Simulation summary

Q: What does DFT-r2SCAN give for NaBaVF$_{6}$ [P312] (-0.5% equibiaxial strain in (0001))?
A: The magnetic moment per atom is 0.22 μB per atom.

Q: What does DFT-r2SCAN give for Pd$_{2}$PtBi$_{4}$ [R-3m]?
A: The Pd 4d orbital occupancy per atom is 9.3, the band center ε_4d − E$_{F}$ of occupied Pd states is -3.15 eV, the Pt 5d orbital occupancy per atom is 9.1, the band center ε_5d − E$_{F}$ of occupied Pt states is -3.16 eV, the Bi 6s orbital occupancy per atom is 1.9 and the band center ε_6s − E$_{F}$ of occupied Bi states is -10.99 eV.

Q: What does r²SCAN+U and HSE06 give for RbCr$_{3}$O$_{8}$ [C2/m]?
A: The maximum polar LO phonon wavenumber is 1039 cm⁻¹.

Q: What does DFT-PBEsol give for Ba$_{5}$As$_{2}$OSe [P4/mmm]?
A: The polycrystalline shear modulus in the Voigt-Reuss-Hill approximation is 22.61 GPa, the aggregate Young's modulus Y (VRH) is 57.16 GPa, the single-crystal elastic constant C11 is 82.35 GPa, the single-crystal elastic constant C12 is 18.62 GPa and the single-crystal elastic constant C13 is 20.96 GPa.

Q: What does DFT-r2SCAN give for BaLa$_{5}$Zn$_{4}$ [P4/mmm]?
A: The modulus of elasticity in shear is 15.4 GPa, the modulus of elasticity in tension is 39.3 GPa, the ν is 0.28, the volumetric mass density is 5.87 g/cm³, the bulk modulus is 28.9 GPa and the A^U is 0.46.

Q: What does r²SCAN and HSE06 give for Sc$_{3}$CrS$_{6}$ [R-3]?
A: The position of the strongest infrared absorption band is 281 cm⁻¹, the integrated intensity of the strongest infrared absorption band is 1696 km/mol, the total infrared absorption intensity is 7546 km/mol and the maximum polar LO phonon wavenumber is 409 cm⁻¹.

Task: estimate the DFT-r2SCAN result for the (0001) surface of Y6WO12 [R-3].
Answer: E$_{surf}$ 0.89 J m⁻²

Q: What does r²SCAN+U give for CuCo$_{2}$(PO$_{4}$)$_{2}$ [P-1] (at T = 600 K)?
A: The median free path of the heat carriers is 23 nm, the median group velocity v$_{g}$ of the heat carriers is 3.0 km/s and the median relaxation time τ of the heat carriers is 6.1 ps.

Q: What does DFT-r2SCAN give for Sr$_{2}$Ge [Fm-3m]?
A: The rate of change of the band gap with pressure is -43.1 meV/GPa, the computed band-gap deformation potential dE_g/d ln V is 1.30 eV, the computed change in the smallest direct energy gap per unit volumetric strain is 1.30 eV and the bulk modulus is 30.1 GPa.

Q: What does DFT-r2SCAN give for Ca$_{2}$Ag$_{2}$IrO$_{6}$ [C2/m]?
A: The paramagnetic Curie–Weiss temperature is -59 K.

Q: What does r²SCAN+rVV10 give for CsBeP [P4/nmm]?
A: The σ$_{abs}$/V for a small spherical nanoparticle in water at λ = 400–700 nm is 7.2 μm²/μm³ and the σ$_{abs}$/V for a small spherical nanoparticle in water at λ = 700–1350 nm is 6.6 μm²/μm³.

Task: estimate the r²SCAN+rVV10 result for In$_{2}$Bi$_{3}$ [P1].
Answer: computed electronic band gap E$_{g}$ with SOC included 0.00 eV

Task: estimate the DFT-r2SCAN result for FeCo$_{4}$Ge [C2/m].
Answer: 11 component of the elastic stiffness tensor in Voigt notation 289 GPa, 12 component of the elastic stiffness tensor in Voigt notation 156 GPa, 13 component of the elastic stiffness tensor in Voigt notation 117 GPa, 22 component of the elastic stiffness tensor in Voigt notation 253 GPa, 23 component of the elastic stiffness tensor in Voigt notation 149 GPa and 33 component of the elastic stiffness tensor in Voigt notation 262 GPa

Q: What does DFT-r2SCAN give for Pd$_{4}$Ag$_{5}$ [C2/m] (-0.75% equibiaxial strain in (001))?
A: The longest Ag–X distance (X = first-shell neighbor) is 2.867 angstrom and the strain perpendicular to the (001) plane is 0.903 %.

Task: estimate the r²SCAN with HSE06 band edges result for RuB2 on diamond(110) (remark: this method failed its lab check).
Answer: Schottky barrier height for electrons 4.52 eV and Schottky barrier height for holes 0.78 eV

Task: estimate the DFT-r2SCAN result for the H interstitial (H$_{i}$) in HfSiO$_{4}$ [I4$_{1}$/amd].
Answer: (-/+) transition level above the valence band 3.86 eV

Q: What does HSE06+SOC give for holes in Bi$_{2}$Te$_{2}$Se [P2$_{1}$/m]?
A: The Seebeck coefficient (1e+18 cm⁻³ doping, 900 K) is -138 uV/K, the Seebeck coefficient (1e+19 cm⁻³ doping, 900 K) is -126 uV/K, the Seebeck coefficient (1e+20 cm⁻³ doping, 900 K) is 20 uV/K and the Seebeck coefficient (1e+21 cm⁻³ doping, 900 K) is 113 uV/K.

Task: estimate the DFT-r2SCAN result for KOsBeH$_{7}$ [P-1].
Answer: volumetric mass density 3.66 g/cm³, formation energy with respect to competing phases -62 meV atom⁻¹ and cohesive energy E$_{c}$ 3.16 eV/atom

Task: estimate the DFT-HSE06 result for a (100) slab of SrInP (thickness: approx. 7 Å, indexing: ordered cell, substitution: Ba for outermost Sr).
Answer: computed energy gap 0.00 eV

Q: What does DFT-r2SCAN give for Ba$_{2}$CuTi$_{2}$F$_{14}$ [C2/c]?
A: The magnetic moment per atom is 0.05 μB per atom.

Task: estimate the r²SCAN+rVV10 with HSE06 band edges result for a native Bi interstitial (Bi$_{i}$) in orthorhombic BiSbSe$_{3}$ (remark: further charges may be stable).
Answer: zero-phonon line (ZPL) for electron capture at q = +2 0.72 eV, PL peak position for radiative electron capture by the +2 charge state 0.40 eV and 300 K emission peak width (FWHM) for capture of a CBM electron by the +2 charge state 0.31 eV

Task: estimate the r²SCAN with HSE06 band edges result for a Rh vacancy (V$_{Rh}$) in BaRh$_{2}$Si$_{9}$ [C2/c] (at (0, 0.57, 0.25) on a 4e lattice site) (remark: further charges may be stable).
Answer: unpaired electron count at charge 0 1 and unpaired electron count at charge -1 0.00

Task: estimate the r²SCAN+rVV10 result for rock salt PbSe.
Answer: rate of change of the band gap with pressure -62.9 meV/GPa, computed band-gap deformation potential dE_g/d ln V 3.42 eV, computed change in the smallest direct energy gap per unit volumetric strain 3.42 eV and bulk modulus 54.4 GPa
When it is measured, the pressure slope of the gap is -80 meV/GPa and the bulk modulus is 54 GPa (cubic, from single-crystal elastic constants).

Q: What does DFT-HSE06 give for holes in HoP$_{5}$ [P2$_{1}$/m]?
A: The Seebeck coefficient (1e+18 cm⁻³ doping, 300 K) is 446 uV/K, the Seebeck coefficient (1e+19 cm⁻³ doping, 300 K) is 254 uV/K, the Seebeck coefficient (1e+20 cm⁻³ doping, 300 K) is 98 uV/K and the Seebeck coefficient (1e+21 cm⁻³ doping, 300 K) is 50 uV/K.

Task: estimate the HISS result for HfPd$_{2}$Ag [P4/mmm].
Answer: single-crystal elastic constant C44 66.11 GPa

Q: What does r²SCAN+D3(BJ) give for BiSCl [P3m1] (lattice parameters set to BiSBr values)?
A: The computed minimum direct band gap is 2.093 eV.
As measured, unstrained BiSCl (Pnma) has a band gap of 1.89 eV (experimental value quoted from Springer Materials).

Task: estimate the DFT-HSE06 result for LiBSe2 [I-42d].
Answer: computed minimum direct band gap 2.860 eV

Q: What does DFT-r2SCAN give for chalcopyrite MgGeP$_{2}$?
A: The mean Bader basin volume V$_{Bader}$ of Mg is 6.8 Å³, the mean Bader basin volume V$_{Bader}$ of Ge is 16.8 Å³ and the mean Bader basin volume V$_{Bader}$ of P is 32.3 Å³.

Q: What does DFT-r2SCAN give for MgSc$_{2}$HfO$_{6}$ [R3]?
A: The frequency of the most intense Raman mode is 566 cm⁻¹, the area percentage of the strongest Raman peak is 16, the scattering efficiency of the strongest Raman line is 56 ×10⁻⁹ per cm per sr, the total Raman scattering efficiency is 340 ×10⁻⁹ per cm per sr and the ⟨ε$_{∞}$⟩ is 4.07.

Task: estimate the r²SCAN+rVV10 result for WMoSeS$_{3}$ [P3m1].
Answer: 11 component of the elastic stiffness tensor in Voigt notation 232 GPa, 12 component of the elastic stiffness tensor in Voigt notation 55.6 GPa, 13 component of the elastic stiffness tensor in Voigt notation 10.6 GPa, 33 component of the elastic stiffness tensor in Voigt notation 49.5 GPa, 44 component of the elastic stiffness tensor in Voigt notation 15.7 GPa and 14 component of the elastic stiffness tensor in Voigt notation 0.0 GPa

Task: estimate the DFT (LDA) result for InSeBr [P6$_{3}$mc] (remark: doubtful: it includes the strain energy of another functional's geometry).
Answer: ΔE$_{f}$ -0.78 eV/atom

Task: estimate the DFT-r2SCAN result for Y$_{2}$ScPt$_{2}$In$_{3}$ [Amm2].
Answer: Y 4d partial density of states at the Fermi level per eV per Y atom 0.69, Sc 3d partial density of states at the Fermi level per eV per Sc atom 0.80, Pt 5d partial density of states at the Fermi level per eV per Pt atom 0.13, In 5s partial density of states at the Fermi level per eV per In atom 0.033 and In 5p partial density of states at the Fermi level per eV per In atom 0.42